## ordered Ba0.5Ca0.5GaSi (P63/mmc)
DFT-r2SCAN results
volume per atom: 24 Å³ per atom

## ScPo (P63/mmc), (10-10) surface
DFT-PBEsol results
work function Φ: 3.6 eV

## As4CaMg5 (P-3m1), Al replacing Mg (Al_{Mg}) (site 1 of 3), 1 out of 35
DFT-PBEsol results
remark: doubtful: the k-mesh, or the interpolation on it, may be too coarse
total spin magnetic moment of the cell: 0.500 μ_B
largest atomic spin magnetic moment: 0.129 μ_B

## antifluorite Na2O
B3LYP results
volume per atom: 14 Å³ per atom
experiment: volume 14.25 Å³/atom (diffraction)